DFT results

At the revTPSS level, L12 ErPt₃ shows a formation energy per atom of -1.0 eV/atom. In experiments on it, the formation enthalpy is -374.4 kJ/mol, or -0.9701 eV/atom (powder, direct synthesis calorimetry).

At the MACE-MPA-0 (machine-learned potential) level, BaMg₃Te₄ (space group P4/mmm, tetragonal) shows a formation energy per atom of -0.9 eV/atom.

At the r2SCAN+rVV10 level, thallium bismuth telluride (space group R3m, rhombohedral) shows a formation energy per atom of -0.3 eV/atom.

At the DFT-r2SCAN level, ScSe₂ (space group C2/m, monoclinic) shows a formation energy per atom of -1.6 eV/atom.

At the DFT-HSE06 level, Ti₃NbCo₂ (space group P4/mmm, tetragonal) shows a formation energy per atom of 0.0 eV/atom.

At the DFT-r2SCAN level, Sr2Ag5Zn12 (space group R-3m) shows a formation energy per atom of -0.2 eV/atom.

According to DFT-r2SCAN, K3H2Br (space group P-3m1) has a formation energy per atom of -0.9 eV/atom.

According to r2SCAN+rVV10, Ti₂Sn₃O₁₀ (space group P4̄2₁m, tetragonal) has a formation energy per atom of -2.5 eV/atom.